Simulation summary

Q: What does r2SCAN give for a neutral V_Si center (site 2 of 2) in SnSi3C2Ge2 [C2] (supercell of 32 atoms)?
A: The maximum change in position of a host atom is 0.643 Å.

Q: What does r²SCAN+rVV10 give for TaNaRb2Se4 [Fddd]?
A: The E above hull is 98 meV atom⁻¹, the energy of cohesion is 3.93 eV per atom, the crystallographic density D_x is 4.15 g/cm3 and the formation energy E_f calculated with spin–orbit coupling (SOC) is -1.189 eV per atom.

Q: What does r²SCAN+rVV10 shifted to the HSE06 gap give for RbLiOsCl6 [P312]?
A: The refractive index n (λ → ∞) is 1.87, the electronic dielectric constant is 3.51, the optical constant n at 589 nm is 1.74, the birefringence Δn at long wavelengths is 0.082, the Δn(589 nm) is 0.188 and the energy at which direct absorption first reaches 1 per micrometre is 1.57 eV.

Q: What does HSE06 give for C on Si's site next to C on Si's site in 4H-SiC [P63mc]?
A: The ε(2+/+) − E_v is 0.16 eV, the E_c − ε(2+/+) is 2.98 eV, the ε(+/0) − E_v is 0.23 eV and the E_c − ε(+/0) is 2.91 eV.

Q: What does r2SCAN give for V3C [C2221]?
A: The spin polarization of the current (negative for minority spin) is 0.00 %, the minimum plasma energy ħω_p over all directions is 2.40 eV, the highest Drude plasma frequency along any direction is 3.29 eV, the resistivity scaling figure of merit ρ_0 × λ is 19.3 10⁻¹⁶ Ω m², the ρλ along the best axis is 13.9 10⁻¹⁶ Ω m² and the resistivity scaling figure of merit ρ_0 × λ (worst axis) is 24.8 10⁻¹⁶ Ω m².

Q: What does HSE06 give for double perovskite ScBa2SbO6?
A: The computed VBM–CBM gap is 5.32 eV.
Measurements on it find a band gap of 4.2 eV (powder, diffuse reflectance).

Q: What does r2SCAN give for NbRh2Ge [I4/mmm]?
A: The germanium electric field gradient (V_zz) is 8.80 ×10²¹ V/m², the η_Q(Ge) is 0.00, the Ge quadrupolar coupling magnitude is 41.7 MHz and the highest ν_NQR(Ge) is 6.95 MHz.

Task: estimate the HSE06 result for a P_O center (site 2 of 3) in double perovskite Ca3TeO6 (1 out of 24).
Answer: unit-cell parameter a 5.638 Å, cell length b 5.927 Å, lattice constant c 9.805 Å, mean nearest-neighbor distance d_NN of the dopant site 2.334 Å and volume change per atom 3.858 %

Q: What does SevenNet-l3i5 (machine-learned potential) give for Pd8CuNiIn6 [I4/mmm]?
A: The atomic volume is 17.0 Å^3/atom.

Task: estimate the r²SCAN + SOC result for conduction-band electrons in Ba2GeSe4 [P21/m].
Answer: Seebeck coefficient S at T = 600 K and doping concentration 1e+18 cm⁻³ -571 μV/K, Seebeck coefficient S at T = 600 K and doping concentration 1e+19 cm⁻³ -376 μV/K, Seebeck coefficient S at T = 600 K and doping concentration 1e+20 cm⁻³ -197 μV/K and Seebeck coefficient S at T = 600 K and doping concentration 1e+21 cm⁻³ -52 μV/K

Q: What does HSE06 + SOC give for conduction-band electrons in Cu2AgPS4 [Pmn21]?
A: The Seebeck coefficient S at room temperature and doping concentration 1e+18 cm⁻³ is -332 μV/K, the Seebeck coefficient S at room temperature and doping concentration 1e+19 cm⁻³ is -159 μV/K, the Seebeck coefficient S at room temperature and doping concentration 1e+20 cm⁻³ is -116 μV/K and the Seebeck coefficient S at room temperature and doping concentration 1e+21 cm⁻³ is -58 μV/K.

Q: What does r2SCAN give for Cu2Ca2Sr [P4/mbm]?
A: The number of electrons in occupied 3d states per Cu atom is 9.9 and the occupied Cu 3d band centre relative to E_F is -2.84 eV.

Q: What does r2SCAN give for Ga2NbHf3 [Cmmm]?
A: The L* value is 77, the redness (a*) is 1, the color parameter b* is -1 and the chroma (C*_ab) is 2.

Q: What does r2SCAN give for La6Mg2N [Fm-3m]?
A: The unscreened plasma energy of the conduction electrons is 2.86 eV, the lowest bulk plasmon energy is 10.80 eV, the quasi-static Q_LSPR (−ε_1/ε_2) at 633 nm is 0.64, the solar absorptivity of the opaque material is 39 %, the T_vis of a 10 nm film is 34 % and the absorptive part ε_2 of the interband dielectric function averaged from 800 to 2500 nm is 37.

Task: estimate the r²SCAN+rVV10 result for indium(101) deposited on cubic perovskite-structured potassium magnesium fluoride (110) (remark: this method failed a lab check: a work of adhesion's change between two substrates).
Answer: separation work 0.340 J/m^2, metal–substrate work of adhesion W_a (not exceeding 2σ_metal) 0.341 J/m^2 and wetting angle θ 110 degrees

Q: What does r2SCAN give for InS [I4/mmm]?
A: The crystallographic density D_x is 5.46 g/cm3, the E_compound − E_competing phases is 44 meV atom⁻¹ and the energy of cohesion is 3.33 eV per atom.
Measurements on InS (Pnnm) find a density of 5.18 g/cm³.

Q: What does r2SCAN give for In-vacancy-assisted migration of In-site Ge in InP (q=-2) (remark: this method missed its lab check)?
A: The migration barrier in all three dimensions is 2.58 eV.

Task: estimate the r2SCAN result for PuSc2TlO8 [Cmmm].
Answer: electron effective mass 15.00 m_0

Q: What does r²SCAN+U give for MnSr2O4 [P21/c]?
A: The E above hull is 163 meV atom⁻¹ and the crystallographic density D_x is 4.71 g/cm3.

Q: What does PET-MAD-S 1.6 (machine-learned potential) give for ScGeS [P4/nmm]?
A: The modulus of rigidity (Hill average) is 62.04 GPa, the E_VRH is 154.0 GPa, the elastic tensor component C11 is 197.0 GPa, the elastic tensor component C12 is 67.50 GPa, the elastic tensor component C13 is 51.05 GPa and the elastic tensor component C33 is 163.9 GPa.

Task: estimate the r2SCAN result for Ir7Ho8Si [Pm-3m] (remark: 4f levels left out).
Answer: computed VBM–CBM gap 0.00 eV

Q: What does HSE06 + SOC give for valence-band holes in BiMgSrF [P4/nmm]?
A: The maximum S²σ/τ at room temperature is 12 ×10¹⁰ W/(m K² s), the maximum S²σ/τ at 600 K is 29 ×10¹⁰ W/(m K² s) and the maximum S²σ/τ at 900 K is 45 ×10¹⁰ W/(m K² s).

Q: What does HSE06 give for MoSr2O5 [P1]?
A: The computed VBM–CBM gap is 3.50 eV.

Task: estimate the HSE06 result for Ir13Ag9S24 [P-31m].
Answer: computed band gap including spin-orbit coupling 1.79 eV, crystallographic density D_x 8.02 g/cm3 and E_compound − E_competing phases 36 meV atom⁻¹